{"formula": "Al2AsGaP2", "sg": "P3m1", "xc": "PBEsol+D3(BJ)", "electron effective mass m* [m0]": 0.32}
{"formula": "pyrite-type As2Pt", "xc": "GGA-PBEsol", "average volume per atom [Å³/atom]": 17.8, "measured": "volume 17.70 Å³/atom (diffraction)"}